Computed values

Q: What does DFT (PBEsol) give for tetragonal PbTiO3 (No. 99) (biaxially strained by -1% in the (001) plane)?
A: The volume is 12.9 Å³ per atom.
Experimentally, unstrained PbTiO3 (P4mm) has a volume of 12.68 Å³/atom (298 K, diffraction).

Q: What does PBEsol+DMFT at 600 K with U = 7.4 eV give for tetragonal MnV2O4 (No. 88) (u: 7.4, double counting: following, kelvin: 600)?
A: The magnetic ions' share of the states at the poorer edge of the gap by DMFT, taken as 0 if there is no gap or a wide band sets it is 84 %.

Q: What does r2SCAN+rVV10 give for orthorhombic Cs2Mn3O4 (No. 72)?
A: The largest atomic moment is 3.85 μB, the magnetisation is 0.00 T and the lead of parallel spins over the best other order is -236.9 meV per magnetic atom.

Task: estimate the isotropic Eliashberg theory in PBEsol result for cubic ScPdCu4 (No. 216).
Answer: superconducting temperature by isotropic Eliashberg theory 0.0 K

Q: What does r2SCAN+U give for monoclinic FeHfO3 (No. 9)?
A: The density is 7.98 g/cm³ and the energy above competing phases is 42 meV/atom.

Q: What does DFT (PBEsol) give for rhombohedral NaYS2 (No. 166) (external pressure of 1 GPa)?
A: The lattice constant a is 3.915 Å, the lattice constant c is 19.55 Å, the density is 3.379 g/cm³, the mean distance to the nearest neighbour is 2.750 Å, the shortest distance from Y to its first shell of neighbours is 2.712 Å and the longest distance from Y to its first shell of neighbours is 2.712 Å.
In the lab, NaYS2 (α-NaFeO2 type, R-3m) at ambient pressure shows a = 3.968, c = 19.89 Å (X-ray diffraction).

Q: What does DFT (r2SCAN) give for monoclinic SrAl2O4 (No. 5)?
A: The density is 3.39 g/cm³ and the cohesive energy is 6.09 eV/atom.

Task: estimate the DFT (PBEsol) result for tetragonal CaBiTe2 (No. 123).
Answer: logarithmic mean energy of the phonons that couple 6.1 meV, London penetration depth without defects 39 nm, coherence length without defects 370 nm, spread of the superconducting gap over the Fermi surface 122 % and product of λ and the phonons' mean square energy 51 meV²

Q: What does DFT (PBEsol) give for the (11-20) surface of hcp Ag (P63/mmc) (4.3 Å film)?
A: The surface energy is 1.18 J/m².
In experiments on Ag (Fm-3m), the mean surface energy is 1.14 J/m² (crystal-vapor).

Task: estimate the hybrid DFT (HSE06) result for trigonal La3Ga5SiO14 (No. 143).
Answer: calculated least direct gap 5.54 eV

Task: estimate the PET-OMAD-S (machine-learned potential) result for zinc blende BN.
Answer: Poisson's ratio (Hill average) 0.146, longitudinal speed of sound in a polycrystal 15.20 km/s, transverse speed of sound in a polycrystal 9.784 km/s and elastic Debye temperature 1774 K
Experiment gives it a Poisson's ratio of 0.12 (cubic, polycrystal, 298 K), a longitudinal speed of sound of 16.365 km/s (cubic, polycrystal, sintered single-phase compact), a transverse speed of sound of 11200 m/s, or 11.2 km/s (zinc blende, orientational average, inelastic X-ray scattering) and a Debye temperature of 1700 K (zincblende).

Q: What does DFT (PBEsol) give for MgZnSe2 (P-4m2)?
A: The volume is 24.2 Å³ per atom.

Q: What does DFT (PBE) give for CaAl2Si2-type BaCd2As2 (No. 164)?
A: The formation energy is -0.65 eV per atom.

Task: estimate the G0W0 from r2SCAN (with r2SCAN's spin-orbit coupling added) result for orthorhombic CdSnAsP (No. 24).
Answer: calculated least direct gap by G0W0 with spin-orbit coupling 0.63 eV and calculated excess of the least direct gap over the band gap by G0W0 with spin-orbit coupling 0.00 eV

Task: estimate the DFT (r2SCAN) result for trigonal Li2MgPd2Ge (No. 156).
Answer: volume 14.8 Å³ per atom

Q: What does DFT (LDA) give for tetragonal KNi2Te2 (No. 139)?
A: The density is 6.26 g/cm³ and the states at Fermi level is 0.82 per eV per atom.

Task: estimate the DFT (PBE) result for cubic K2HoIO6 (No. 225).
Answer: volume 14.3 Å³ per atom

Q: What does DFT (r2SCAN) give for trigonal KMnSbCl6 (No. 149)?
A: The volume is 29.9 Å³ per atom.

Task: estimate the PBE, for the best-conducting or the mean polarisation result for Ba2IrC2 (P-3m1) (wavelength: 633, thickness: 10).
Answer: energy of the lowest plasmon for the best-conducting or the mean polarisation 10.40 eV

Task: estimate the hybrid DFT (HSE06) result for PbSn2GeS4 (Pmc21).
Answer: calculated least direct gap 1.90 eV

Task: estimate the DFT (r2SCAN) result for YAuS2 (P-421m).
Answer: electron effective mass 0.34 electron masses

Q: What does DFT (r2SCAN) give for LaSiH (Cmcm)?
A: The volume is 18.2 Å³ per atom.

Q: What does DFT (PBEsol) give for CaCuSb2 (P4/nmm)?
A: The magnetic moment is 0.00 μB per atom.

Q: What does HSE06@PBE give for a pyrite-type ZnS2(001) slab (9.0 Å slab)?
A: The surface electron affinity is 3.40 eV.

Q: What does VASP (PBEsol with hybrid band edges) give for CuBr–CuI mixed crystal with 10% CuI and Li impurities at a density of 10^16.5 cm⁻³ (growth conditions: 190 °C, anion share 1)?
A: The log10 of the holes per cm³ is 16.34, the acceptor level is 0.229 eV, the log10 of the compensating charge per cm³ is 18.59 and the supersaturation is -0.494 eV.

Task: estimate the DFT (PBE) result for MoReC (P63mc).
Answer: density 13.53 g/cm³, energy above competing phases 105 meV/atom, cohesive energy 7.32 eV/atom and states at Fermi level 0.80 per eV per atom

Task: estimate the DFT (r2SCAN) result for rhombohedral PdGe2Te4 (No. 166).
Answer: density 6.56 g/cm³, cohesive energy 3.16 eV/atom and states at Fermi level 0.40 per eV per atom

Task: estimate the r2SCAN+rVV10 result for Gd2Ta2C3 (R-3m).
Answer: density 11.11 g/cm³, energy above competing phases 1 meV/atom, cohesive energy 7.47 eV/atom and states at Fermi level 0.35 per eV per atom

Task: estimate the DFT (r2SCAN) result for orthorhombic Ba5Ca3Nb9O27 (No. 35).
Answer: formation energy -3.08 eV per atom

Task: estimate the hybrid DFT (HSE06) result for trigonal RbAu3Se2 (No. 164).
Answer: calculated band gap 1.95 eV

Q: What does DFT (r2SCAN) give for monoclinic CaCeBi2O6 (No. 6)?
A: The density is 6.81 g/cm³ and the cohesive energy is 5.10 eV/atom.

Task: estimate the GFN1-xTB (tight binding) result for InGa2P2As (P3m1).
Answer: lowest optical phonon at the zone centre (negative if imaginary) 45.39 cm⁻¹